DFT results

When La2MgAu4Al3 in P-4m2, #115 is calculated with r²SCAN, the principal component of the electric field gradient at the lanthanum site is 6.55 ×10²¹ V/m², the electric field gradient asymmetry η at the lanthanum nucleus is 0.14, the magnitude of C_Q(La) is 32.6 MHz, the frequency of the uppermost La NQR line is 6.98 MHz, the principal component of the electric field gradient at the magnesium site is 0.63 ×10²¹ V/m² and the electric field gradient asymmetry η at the magnesium nucleus is 0.00. We ran r²SCAN+rVV10 on CuMnTeSe in R3m, #160 and found that its Cu–Se nearest-neighbor distance is 2.39 angstrom, its Mn–Se nearest-neighbor distance is 2.49 angstrom and its Cu–Te nearest-neighbor distance is 2.53 angstrom. We ran r²SCAN on HfSnSi2O7 in C2, #5 and found that its electron density-of-states effective mass is 1.4 m0, its 300 K effective density of conduction-band states N_C is 4.2e+19 cm⁻³, its energy of the next conduction band above the lowest one is 1.06 eV, its hole effective mass is 2.4 m0, its m*_DOS,h is 3.8 m0 and its effective valence band density of states (300 K) is 1.9e+20 cm⁻³. We ran r²SCAN with HSE06 band edges on Cl_S in CdBeS2 in Pna2_1, #33 (Wyckoff position 4a at (0.05, 0.6, 0.66), chemical potentials most favourable to the defect) and found that its formation energy at the VBM for charge state +1 is -1.35 eV and its formation energy at the VBM for charge state -1 is 4.92 eV. In the lab, LaCu2Si2 (I4/mmm) shows a Debye temperature of 410 K (polycrystal, calorimetric, low-temperature specific heat by thermal relaxation). We ran r²SCAN on LaCu2Si2 in I4/mmm, #139 (remark: metallic, and in good metals electrons carry most of the heat) and found that its electronic thermal conductivity κ_e at room temperature estimated using the Wiedemann-Franz law is 57 W/(m K), its ratio of bulk to shear moduli (K/G) is 1.56, its P-wave velocity V_P is 5.78 km/s, its shear wave velocity is 3.40 km/s, its Debye sound velocity v_D is 3.77 km/s, its Debye temperature is 436 K and its κ_L,min is 1.1 W/(m K). We ran r²SCAN on ScPdPtAg in Pmmm and found that its C_abs/V of a small sphere in water (400–700 nm) is 10 μm²/μm³ and its C_abs/V of a small sphere in water (700–1350 nm) is 2.5 μm²/μm³. When NbCo4Cu in F-43m, #216 is calculated with r²SCAN, the N(E_F) is 1.06 per eV per atom. We ran r²SCAN+rVV10 on YbTc2O8 in P-3m1, #164 and found that its N(E_F) is 0.36 per eV per atom. When Sc5Tc3B4 in Pmmm, #47 is calculated with r²SCAN, the compression modulus is 139 GPa. When ordered Cd0.6Zn0.4Te in I-4m2, #119 is calculated with GGA-PBEsol, the unit-cell edge length a is 4.459 angstrom, the length of lattice vector c is 31.79 angstrom, the calculated density is 5.811 g cm⁻³ and the mean nearest-neighbour distance is 2.710 angstrom. We ran r²SCAN on Y4Co7Sn6 in Im-3m, #229 and found that its mean atoms-in-molecules (AIM) basin volume for Y is 15.1 Å3, its mean atoms-in-molecules (AIM) basin volume for Co is 16.5 Å3 and its mean atoms-in-molecules (AIM) basin volume for Sn is 24.1 Å3. When Ca2CdSnBr8 in P2/m, #10 is calculated with r²SCAN+rVV10, the mean atoms-in-molecules (AIM) basin volume for Ca is 13.8 Å3, the mean atoms-in-molecules (AIM) basin volume for Cd is 17.1 Å3, the mean atoms-in-molecules (AIM) basin volume for Sn is 23.5 Å3 and the mean atoms-in-molecules (AIM) basin volume for Br is 38.9 Å3. When K2TbDySe4 in P2/m is calculated with HSE (remark: 4f levels left out), the computed band-gap energy is 2.69 eV. We ran PET-OMat-S (machine-learned potential) on SrAuAs in P6_3/mmc, #194 and found that its elastic constant C44 is 24.24 GPa, its Voigt-Reuss-Hill Poisson ratio ν_VRH is 0.272, its polycrystalline longitudinal elastic wave velocity v_l is 3.511 km/s, its transverse sound velocity v_t of the polycrystalline aggregate is 1.965 km/s and its θ_D from elastic constants is 221.2 K. We ran r²SCAN on Ti3W on amorphous Al2O3 (remark: a learned potential made the glass) and found that its vacuum WF of the gate electrode with the dielectric removed is 3.53 eV and its unrelaxed work of separation is 3.78 J/m². We ran PBEsol+DMFT on CuTi2Te4 in I41/amd and found that its max. long-lived d moment (PM state) is 0.354 Bohr magnetons and its max. d-shell μ_inst is 1.583 Bohr magnetons. We ran r²SCAN on ZnAlF5 in C2/c, #15 and found that its r2SCAN-calculated gap in the absence of spin-orbit effects is 6.23 eV. We ran r²SCAN+rVV10 on SrIr2In2 in I4/mmm and found that its compression modulus is 112 GPa. We ran r²SCAN on Ga_Sn (next to 3 Se and 3 Te) in Pb5Sn2Se2Te5 in Cm, #8 (1-in-6 replacement) and found that its computed maximum gap around the Fermi energy is 0.525 eV and its computed HOMO-LUMO energy gap ΔE_HL is 0.000 eV. When CaAu6Bi2 in P3m1, #156 is calculated with r²SCAN, the (ρλ)_max (worst transport axis) is 58.2 ×10⁻¹⁶ Ω m². When hole carriers in ordered Hg0.5Zn0.5Se in Pmn2_1, #31 is calculated with r²SCAN+SOC (remark: The undoped crystal's own electrons and holes change the coefficient by 10 μV/K or more up to 10¹⁹ per cm³ at 600 K and up to 10¹⁹ at 900 K, and the second set's often at heavier doping and lower temperature too. Those values, of which some even have their sign reversed, hang on the gap, and on giving electrons and holes the same relaxation time. r2SCAN usually makes a gap too narrow), the absolute Seebeck coefficient S(T = 300 K) at doping level N = 1e+18 cm⁻³ is 460 μV K⁻¹, the absolute Seebeck coefficient S(T = 300 K) at doping level N = 1e+19 cm⁻³ is 272 μV K⁻¹, the absolute Seebeck coefficient S(T = 300 K) at doping level N = 1e+20 cm⁻³ is 123 μV K⁻¹ and the absolute Seebeck coefficient S(T = 300 K) at doping level N = 1e+21 cm⁻³ is 35 μV K⁻¹. We ran HSE06+SOC on MgHgTe2 in Pmn21 and found that its Seebeck coefficient S (undoped, DOS scattering, 600 K) is -952 μV K⁻¹ and its Seebeck coefficient S (undoped, DOS scattering, 900 K) is -635 μV K⁻¹. We ran r²SCAN with HSE06 band edges on Bi_Zn in Bi6ZnO7(PO4)2 in C2, #5 (growth conditions giving the lowest defect formation energy) (remark: further charges may be stable) and found that its formation energy at the VBM for charge state +3 is -4.04 eV, its formation energy at the VBM for charge state +2 is -2.75 eV and its formation energy at the VBM for charge state +1 is -1.95 eV. We ran r²SCAN on Y6CrGe2S14 in P1, #1 and found that its largest magnetic moment from the spin density integrated over an atomic sphere is 3.28 Bohr magnetons. When the (001) surface of La2ZnO4 in C2/m, #12 (terminated by O over La) is calculated with r²SCAN, the outward displacement of the outermost O atoms relative to the slab centre is -0.10 angstrom. We ran r²SCAN on La3Ir2Zn3 in Cmcm and found that its (ρλ)_max (worst transport axis) is 33.1 ×10⁻¹⁶ Ω m². When ordered CdSe0.6Te0.4 in C2/m, #12 (at 1.5 GPa) is calculated with r²SCAN, the atomic volume is 24.6 Å3/atom. We ran r²SCAN with HSE06 band edges on interstitial Ti in ilmenite-type ZnTiO3 in R-3 (in the growth that favours it most) (remark: further charges may be stable) and found that its formation energy at the VBM for charge state +3 is -7.32 eV and its formation energy at the VBM for charge state +2 is -4.26 eV. We ran derived from r²SCAN and from the RPA on formation and cohesion (on r²SCAN's orbitals) on TiV2 in I4/mmm, #139 and found that its absolute difference between the RPA and DFT formation energies is 0.207 eV atom⁻¹. We ran r²SCAN on largely disordered Ca3Au on a-HfO2, with 7 O/nm² at the interface (remark: a learned potential made the glass; this method failed its lab check) and found that its eWF is 3.303 eV. We ran r²SCAN+rVV10 on CsHgF3(100) (Pm-3m) on MgF2(100) (P4_2/mnm) and found that its ideal work of separation is 0.81 J/m², its closest atomic contact across the interface is 1.93 angstrom and its interface dipole is -3.19 eV. We ran r²SCAN on a chemically disordered alloy of Ca0.25Y0.75PtGe2 in Immm, #71 and found that its heat of formation is -0.90 eV atom⁻¹.